HfCdGa2 (P4/mmm)
functional: DFT (LDA)
density of states within about 0.2 eV of the Fermi level: 0.328 states/eV per atom
mean Fermi velocity: 7.545 10⁵ m/s

ScZr2Bi (Cmcm)
functional: DFT (r2SCAN)
shear modulus: 37.2 GPa
Young's modulus: 96.8 GPa
Poisson ratio: 0.30
density: 7.43 g/cm³
hydrostatic bulk modulus: 79.9 GPa
universal anisotropy index: 0.97

Er3CrS6 (Pnnm), for T = 600 K
functional: DFT (r2SCAN)
frequency below which heat is carried (50%): 52 cm-1
frequency below which heat is carried (90%): 159 cm-1

Cd2Sn2AsP3 (C2), for T = 600 K
functional: r2SCAN+rVV10
cubic forces at classical thermal displacements percent of harmonic: 26
four phonon percent of heat carrying phonons scattering: 28
tunnelling percent of conductivity: 2

Y10Ga3Bi3 (P-62m)
functional: DFT (r2SCAN)
electrons outside the atoms per formula unit: 0.28

AuHfN (I4/mmm)
functional: DFT (r2SCAN)
unscreened plasma energy of free electrons: 4.39 eV
least unscreened plasma energy over polarisations: 2.19 eV
lowest plasmon: 13.52 eV
plasmonic quality −ε1/ε2 at 633 nm: 0.11
sunlight absorbed by an opaque piece: 52 %

ScTi3 (P6_3/mmc)
functional: DFT (r2SCAN)
field gradient Vzz (Sc): 2.46 ×10²¹ V/m²
field gradient's asymmetry (Sc): 0.02
quadrupole coupling size (Sc): 13.1 MHz
highest NQR line (Sc): 2.80 MHz
field gradient Vzz (Ti): 2.37 ×10²¹ V/m²
field gradient's asymmetry (Ti): 0.30

ScHf4Zr3N8 (R-3m)
functional: DFT (r2SCAN)
resistivity times mean free path along worst axis: 9.36 ×10⁻¹⁶ Ω m²

Ba3Ti/HfO2
functional: r2SCAN with HSE06 band edges
remark: a learned potential made the glass; doubtful
hole barrier: 4.612 eV

InSbSSe2 (P3m1), -1% uniaxial strain parallel to [11-20]
functional: M05-2X
onset of strong absorption (10 per μm): 3.661 eV
reflectance at 589 nm: 27.07 %
refractive index at 589 nm: 3.169
extinction coefficient at 589 nm: 0.000
refractive index at 193 nm: 2.302
extinction coefficient at 193 nm: 3.448

GaAlO3 (100) (Pna2_1), 3 O termination above 2 O, from the bulk band edges
functional: hybrid DFT (HSE06)
surface electron affinity: 3.26 eV

C7H6ClN5Zn (Cc)
functional: hybrid DFT (HSE06)
computed least direct gap: 4.56 eV
computed band gap with spin-orbit coupling: 4.55 eV

CrSnAsO6 (P4_2nm)
functional: r2SCAN+U
energy of formation: -1.85 eV per atom

6H-SrIrO3 (110) (C2/c), half a plane of Sr2Ir2 termination above O
functional: DFT (r2SCAN)
work function: 3.87 eV
experiment: SrIrO3 (orthorhombic perovskite, Pnma): work function = 5.3 eV (film, XPS secondary electron cut-off)

Sr2Pd3Bi3 (Immm)
functional: r2SCAN+rVV10
resistivity times mean free path along worst axis: 40.6 ×10⁻¹⁶ Ω m²

SrWO4 (P4/nbm), Cl on O's site
functional: r2SCAN with HSE06 band edges
remark: further charges may be stable
zero phonon line (hole capture at charge 0): 3.52 eV
relaxation energy (hole capture at charge 0): 0.78 eV
mean phonon energy (hole capture at charge 0): 71 meV
lower bound on the Huang Rhys factor (hole capture at charge 0): 10.9
classical barrier to nonradiative capture (hole capture at charge 0): 2.41 eV
emission peak if radiative (hole capture at charge 0): 2.74 eV

R-3m NaTmS2(10-14) on I41/a SrZnF4(001)
functional: r2SCAN+rVV10
work of separation: 1.12 J/m²
shortest distance across: 2.13 Å
interface dipole: -0.562 eV

Sr2AgZn3 (Cm)
functional: DFT (r2SCAN)
field gradient Vzz (Ag): 4.97 ×10²¹ V/m²
field gradient's asymmetry (Ag): 0.09

Hf5Mn4Ru (P4/mmm)
functional: DFT (LDA)
remark: doubtful
energy of formation: -0.27 eV per atom

wurtzite AlN (P63mc), S on N's site next to interstitial N
functional: hybrid DFT (HSE06)
remark: S_N–N_i(+4) has rearranged away from the named sites; S_N–N_i(+4) may not be converged
binding energy (positive if they attract) (Fermi level at the valence band's top): -0.58 eV

K3AlGa2O6 (C2/m)
functional: DFT (r2SCAN)
shear modulus (Hill average): 72.51 GPa
Young's modulus (Hill average): 183.4 GPa
Poisson's ratio (Hill average): 0.265
longitudinal speed of sound in a polycrystal: 7.120 km/s
transverse speed of sound in a polycrystal: 4.028 km/s

ZnAlON (I212121)
functional: r2SCANh
net moment: 0.00 μB per atom

ScInIrO6 (P-31c)
functional: DFT (r2SCAN)
gap slope with pressure: -3.3 meV/GPa
computed gap slope with log volume: 0.54 eV
computed least direct gap slope with log volume: 0.65 eV
log moment slope with log volume: 0.23
hydrostatic bulk modulus: 161 GPa

NiFeSe4 (P2_1/c)
functional: r2SCAN shifted to the HSE06 gap
computed onset above band gap: 0.28 eV
onset of direct absorption at 10 per μm: 2.05 eV
direct absorption at 589 nm: 13 per μm
efficiency of an ideal solar cell 0.5 μm thick by direct absorption: 21.6 %